Simulation summary

monoclinic Zn5IrMg6 in #10 | r2SCAN meta-GGA | volume: 16.7 Å³ per atom
tetragonal HgAg2GeSe4 in #121 | PET-OMAD-S (machine-learned potential) | volume: 21.3 Å³ per atom
TiS2 in P63/mmc | GFN1-xTB (tight binding) (remark: doubtful: it relaxed to a cell whose proportions differ from the given one's by over 8%) | volume: 17.1 Å³ per atom [measured: TiS2 (C2/m): volume 39.12 Å³/atom (diffraction)]
Sc2Ti2O7 in Fd-3m, at 4 GPa | HSE06 hybrid DFT | volume: 10.5 Å³ per atom